Calculated properties

Hg2Zn3S2Te3 (R3m) by B3LYP+SOC → volume 29.1 Å³/atom
Mg2Sc2Pt3 (R-3m), +3% (0001) biaxial strain by r2SCAN → volume 19.2 Å³/atom
TaSb3O8 (Pc) by r2SCAN+rVV10 → volume 13.1 Å³/atom
Sr3Ce(CO3)3(PO4) (R3m) by r2SCAN+U → volume 12.9 Å³/atom; vs experiment: volume = 12.88 Å³/atom (diffraction)
Ba4Mg3Cd (Im-3m) by r2SCAN+SOC → volume 40.9 Å³/atom
Pb2CdBr6 (P-31m) by rev-vdW-DF2 → volume 33.6 Å³/atom
Cr2AsTe6 (P-31m) by r2SCAN+rVV10 → volume 26.4 Å³/atom
alpha-PbO2-type SnO2 (Pbcn), uniaxial strain ε = +1.2% along [001] by PBEsol → volume 12.0 Å³/atom; vs experiment: unstrained SnO2 (P42/mnm): volume = 11.92 Å³/atom (diffraction)
NbW3S3Se5 (P3m1) by rev-vdW-DF2 → volume 19.8 Å³/atom
Tl2In3Cl2Br3 (Cm) by r2SCAN → volume 35.1 Å³/atom
Bi2PoTeSe (P2/m) by r2SCAN+D4 → volume 33.9 Å³/atom
Cu4P3S4 (P-1) by PET-OMAD-S (machine-learned potential) → volume 17.7 Å³/atom
Rb3La3PaS8 (R-3m) by r2SCAN+rVV10 → volume 31.9 Å³/atom
Ag3As (Pm-3m) by r2SCAN → volume 17.6 Å³/atom
Ti3NbP5 (P3m1) by r2SCAN+rVV10 → volume 15.6 Å³/atom
ZrMoO4 (P-1) by r2SCAN+rVV10 → volume 11.4 Å³/atom